Calculated properties

MgIn2 (I4/mmm) by r2SCAN → D_calc 5.88 g/cm³, crystal binding energy relative to isolated atoms 2.24 eV atom⁻¹, total DOS at the Fermi energy 0.39 per eV per atom
delta-GaSe, ultrathin sheet, 2-layer by HSE06@PBE → calculated direct band gap 2.250 eV; vs measured: GaSe (P63mc): band gap 2.3 eV (film, 3 layers, 77 K, scanning tunnelling spectroscopy)
V3MoCu2O8 (C2/m) by PBE+U → V/N 11.5 Å^3/atom
CsCl-type NaCl by r2SCAN → D_calc 2.33 g/cm³, decomposition energy ΔE_d (compound minus competing phases) 158 meV atom⁻¹; vs measured: NaCl (Fm-3m): density 2.165 g/cm³ (printed as relative density)